[DFT-r2SCAN] LaCo5 (Cmmm, No. 65): volume per atom = 15 Å3/atom [measured: LaCo5 (P6/mmm): volume 14.96 Å³/atom (diffraction)]
[MACE-MPA-0+D3(BJ) (machine-learned potential)] 2H-WSe2 (P63/mmc): volume per atom = 21 Å3/atom [measured: volume 20.26 Å³/atom (diffraction)]
[DFT-r2SCAN] ThPt5Al (P4/mmm, No. 123): volume per atom = 18 Å3/atom
[MACE-MPA-0 (machine-learned potential)] Cs2ThBr5I (I4mm, No. 107): volume per atom = 45 Å3/atom
[MACE-MPA-0+D3(BJ) (machine-learned potential)] SmYO2Br2 (Imma): volume per atom = 21 Å3/atom
[DFT-r2SCAN] Sc2Mn4Zn3C3 (C2/c, No. 15): volume per atom = 12 Å3/atom
[PET-OMAD-S (machine-learned potential)] MgCu2Al (C2/m, No. 12): volume per atom = 14 Å3/atom
[DFT-r2SCAN] ZrNbCAs (P-3m1, No. 164), +2.4% equibiaxial strain in (10-10): volume per atom = 16 Å3/atom
[DFT-r2SCAN] Sc4Cu3Au (Pmmm, No. 47): volume per atom = 18 Å3/atom
[DFT-r2SCAN] Sr6Ag5Sn (Cmmm, No. 65): volume per atom = 30 Å3/atom
[r2SCAN0] lanthanum magnesium titanate (P2_1/c, No. 14): volume per atom = 12 Å3/atom [measured: volume 12.10 Å³/atom (diffraction)]
[DFT-r2SCAN] Zr2Nb2Rh (I4/mmm, No. 139): volume per atom = 19 Å3/atom